Calculated properties

Crystal  Space group  Functional  Volume [Å³/atom]  lab value
Zr4CuZn  I422  r2SCAN meta-GGA  19.5  -
Y3Ga5O12  Ia-3d  r2SCAN meta-GGA  11.6  volume = 11.55 Å³/atom (diffraction)